Computed values

Ba3Ga2N4 in Pnna by r²SCAN => C_V at 50 K 58.5 J/(mol K), C_V at 100 K 108.9 J/(mol K), C_V at 200 K 164.7 J/(mol K), C_V at 298 K 190.8 J/(mol K), C_V at 600 K 214.2 J/(mol K), C_V at 1000 K 220.5 J/(mol K)
Nb4CoP in P4/mcc by r²SCAN => C_V at 50 K 27.0 J/(mol K), C_V at 100 K 81.6 J/(mol K), C_V at 200 K 124.8 J/(mol K), C_V at 298 K 137.4 J/(mol K), C_V at 600 K 146.4 J/(mol K), C_V at 1000 K 148.8 J/(mol K)
BaLaSi₄N₇ in P6₃mc by r²SCAN => C_V at 50 K 32 J/(mol K), C_V at 100 K 81 J/(mol K), C_V at 200 K 156 J/(mol K), C_V at 298 K 209 J/(mol K), C_V at 600 K 282 J/(mol K), C_V at 1000 K 308 J/(mol K)
Cu₃FeS₄ (copper iron sulfide) in P4̄3m by r²SCAN => C_V at 50 K 46.4 J/(mol K), C_V at 100 K 104.0 J/(mol K), C_V at 200 K 162.4 J/(mol K), C_V at 298 K 180.8 J/(mol K), C_V at 600 K 194.4 J/(mol K), C_V at 1000 K 197.6 J/(mol K)
zinc metavanadate (ZnV2O6) in P1̄ by r²SCAN => C_V at 50 K 21.6 J/(mol K), C_V at 100 K 66.6 J/(mol K), C_V at 200 K 129.6 J/(mol K), C_V at 298 K 163.8 J/(mol K), C_V at 600 K 203.4 J/(mol K), C_V at 1000 K 216.0 J/(mol K)
TlI in Cmcm by r2SCAN+rVV10 => C_V at 50 K 41.4 J/(mol K), C_V at 100 K 47.4 J/(mol K), C_V at 200 K 49.2 J/(mol K), C_V at 298 K 49.6 J/(mol K), C_V at 600 K 49.8 J/(mol K), C_V at 1000 K 49.8 J/(mol K); vs lab value: heat capacity = 52.5 J/(mol K) (298.15 K)
pyrochlore dysprosium stannate (Dy2Sn2O7) by r²SCAN => C_V at 50 K 37 J/(mol K), C_V at 100 K 92 J/(mol K), C_V at 200 K 172 J/(mol K), C_V at 298 K 213 J/(mol K), C_V at 600 K 255 J/(mol K), C_V at 1000 K 267 J/(mol K)
BiCuP₂Se₆ in R3̄ by r2SCAN+rVV10 => C_V at 50 K 98 J/(mol K), C_V at 100 K 163 J/(mol K), C_V at 200 K 212 J/(mol K), C_V at 298 K 230 J/(mol K), C_V at 600 K 244 J/(mol K), C_V at 1000 K 247 J/(mol K)
SiAsSe₃ in R3̄ by r2SCAN+rVV10 => C_V at 50 K 46.0 J/(mol K), C_V at 100 K 78.0 J/(mol K), C_V at 200 K 104.5 J/(mol K), C_V at 298 K 114.0 J/(mol K), C_V at 600 K 122.0 J/(mol K), C_V at 1000 K 123.5 J/(mol K)
Mg-Ni-Sn compound MgNi₂Sn in Fm3̄m by r²SCAN => C_V at 50 K 28.8 J/(mol K), C_V at 100 K 62.4 J/(mol K), C_V at 200 K 86.8 J/(mol K), C_V at 298 K 93.6 J/(mol K), C_V at 600 K 98.0 J/(mol K), C_V at 1000 K 99.2 J/(mol K)
Bi4Te3Se3 in R3m by r2SCAN+rVV10 => C_V at 50 K 144 J/(mol K), C_V at 100 K 212 J/(mol K), C_V at 200 K 239 J/(mol K), C_V at 298 K 245 J/(mol K), C_V at 600 K 248 J/(mol K), C_V at 1000 K 249 J/(mol K)
RbVO₂(IO₃)₂ in P1̄ by r²SCAN => C_V at 50 K 66 J/(mol K), C_V at 100 K 122 J/(mol K), C_V at 200 K 191 J/(mol K), C_V at 298 K 229 J/(mol K), C_V at 600 K 275 J/(mol K), C_V at 1000 K 289 J/(mol K)
sodium metastannate (Na2SnO3) in C2/c by r²SCAN => C_V at 50 K 14.4 J/(mol K), C_V at 100 K 48.0 J/(mol K), C_V at 200 K 97.8 J/(mol K), C_V at 298 K 120.6 J/(mol K), C_V at 600 K 141.0 J/(mol K), C_V at 1000 K 146.4 J/(mol K)
Gd2W2O9 in P-1 by r²SCAN => C_V at 50 K 48 J/(mol K), C_V at 100 K 114 J/(mol K), C_V at 200 K 198 J/(mol K), C_V at 298 K 244 J/(mol K), C_V at 600 K 298 J/(mol K), C_V at 1000 K 313 J/(mol K)
Ga₈BiAs₇ (gallium bismuth arsenide) in F4̄3m by r²SCAN => C_V at 50 K 117 J/(mol K), C_V at 100 K 245 J/(mol K), C_V at 200 K 346 J/(mol K), C_V at 298 K 373 J/(mol K), C_V at 600 K 392 J/(mol K), C_V at 1000 K 397 J/(mol K)
double perovskite LiLa₂TaO₆ by r²SCAN => C_V at 50 K 39 J/(mol K), C_V at 100 K 93 J/(mol K), C_V at 200 K 166 J/(mol K), C_V at 298 K 201 J/(mol K), C_V at 600 K 235 J/(mol K), C_V at 1000 K 244 J/(mol K)
NaGeNbO₅ in P2₁/c by r²SCAN => C_V at 50 K 24.0 J/(mol K), C_V at 100 K 66.4 J/(mol K), C_V at 200 K 120.8 J/(mol K), C_V at 298 K 149.6 J/(mol K), C_V at 600 K 182.4 J/(mol K), C_V at 1000 K 192.8 J/(mol K)
K3MnH5 in I4/mcm by r²SCAN => C_V at 50 K 54.9 J/(mol K), C_V at 100 K 94.5 J/(mol K), C_V at 200 K 134.1 J/(mol K), C_V at 298 K 158.4 J/(mol K), C_V at 600 K 194.4 J/(mol K), C_V at 1000 K 210.6 J/(mol K)
Zn₂Mn₃O₈ (zinc manganese oxide) in C2/m by r2SCAN+U => C_V at 50 K 22 J/(mol K), C_V at 100 K 74 J/(mol K), C_V at 200 K 173 J/(mol K), C_V at 298 K 234 J/(mol K), C_V at 600 K 296 J/(mol K), C_V at 1000 K 313 J/(mol K)
12R-Ba₄ZrRu₃O₁₂ by r²SCAN => C_V at 50 K 90 J/(mol K), C_V at 100 K 198 J/(mol K), C_V at 200 K 338 J/(mol K), C_V at 298 K 406 J/(mol K), C_V at 600 K 472 J/(mol K), C_V at 1000 K 488 J/(mol K)
K₂Cu₃US₅ (potassium copper uranium sulfide) in Cmcm by r²SCAN => C_V at 50 K 87 J/(mol K), C_V at 100 K 174 J/(mol K), C_V at 200 K 240 J/(mol K), C_V at 298 K 257 J/(mol K), C_V at 600 K 270 J/(mol K), C_V at 1000 K 273 J/(mol K)
titanium(III) chloride (TiCl3) in C2/c by r2SCAN+U+rVV10 => C_V at 50 K 25.2 J/(mol K), C_V at 100 K 55.2 J/(mol K), C_V at 200 K 82.4 J/(mol K), C_V at 298 K 91.2 J/(mol K), C_V at 600 K 97.6 J/(mol K), C_V at 1000 K 98.8 J/(mol K); vs lab value: TiCl3 (R-3): heat capacity = 97.2 J/(mol K) (298.15 K, evaluated compilation)
monoclinic lanthanum vanadate (LaVO4) by r²SCAN => C_V at 50 K 22.8 J/(mol K), C_V at 100 K 55.8 J/(mol K), C_V at 200 K 93.0 J/(mol K), C_V at 298 K 112.8 J/(mol K), C_V at 600 K 136.8 J/(mol K), C_V at 1000 K 144.6 J/(mol K)
Pd5B2 in C2/c by r²SCAN => C_V at 50 K 44.8 J/(mol K), C_V at 100 K 95.9 J/(mol K), C_V at 200 K 139.3 J/(mol K), C_V at 298 K 155.4 J/(mol K), C_V at 600 K 169.4 J/(mol K), C_V at 1000 K 172.9 J/(mol K)
Ba₅SnTe₆ (barium tin telluride) in C2/m by r2SCAN+rVV10 => C_V at 50 K 197 J/(mol K), C_V at 100 K 266 J/(mol K), C_V at 200 K 290 J/(mol K), C_V at 298 K 295 J/(mol K), C_V at 600 K 299 J/(mol K), C_V at 1000 K 299 J/(mol K)
Na₈As₂Se in C2/m by r2SCAN+rVV10 => C_V at 50 K 102 J/(mol K), C_V at 100 K 197 J/(mol K), C_V at 200 K 251 J/(mol K), C_V at 298 K 263 J/(mol K), C_V at 600 K 272 J/(mol K), C_V at 1000 K 273 J/(mol K)
NdCrOS2 in C2/m by r²SCAN => C_V at 50 K 17.5 J/(mol K), C_V at 100 K 51.5 J/(mol K), C_V at 200 K 92.0 J/(mol K), C_V at 298 K 107.5 J/(mol K), C_V at 600 K 120.0 J/(mol K), C_V at 1000 K 123.0 J/(mol K)
Sr₂VO₄Cl in Pbcm by r²SCAN => C_V at 50 K 39.2 J/(mol K), C_V at 100 K 89.6 J/(mol K), C_V at 200 K 137.6 J/(mol K), C_V at 298 K 160.0 J/(mol K), C_V at 600 K 185.6 J/(mol K), C_V at 1000 K 194.4 J/(mol K)
ordered MgTe₀.₇₅S₀.₂₅ in Pmn2₁ by r2SCAN+rVV10 => C_V at 50 K 16.0 J/(mol K), C_V at 100 K 29.6 J/(mol K), C_V at 200 K 42.2 J/(mol K), C_V at 298 K 46.0 J/(mol K), C_V at 600 K 48.8 J/(mol K), C_V at 1000 K 49.6 J/(mol K)
BiB₄O₆(OH)₃ in P1̄ by r2SCAN+rVV10 => C_V at 50 K 41 J/(mol K), C_V at 100 K 87 J/(mol K), C_V at 200 K 158 J/(mol K), C_V at 298 K 214 J/(mol K), C_V at 600 K 316 J/(mol K), C_V at 1000 K 367 J/(mol K)
In₇GeIrO₈ in F4̄3m by r²SCAN => C_V at 50 K 85 J/(mol K), C_V at 100 K 184 J/(mol K), C_V at 200 K 303 J/(mol K), C_V at 298 K 355 J/(mol K), C_V at 600 K 403 J/(mol K), C_V at 1000 K 416 J/(mol K)
Mg₄B₆O₁₂S in I4̄3m by r²SCAN => C_V at 50 K 21 J/(mol K), C_V at 100 K 87 J/(mol K), C_V at 200 K 216 J/(mol K), C_V at 298 K 317 J/(mol K), C_V at 600 K 474 J/(mol K), C_V at 1000 K 531 J/(mol K)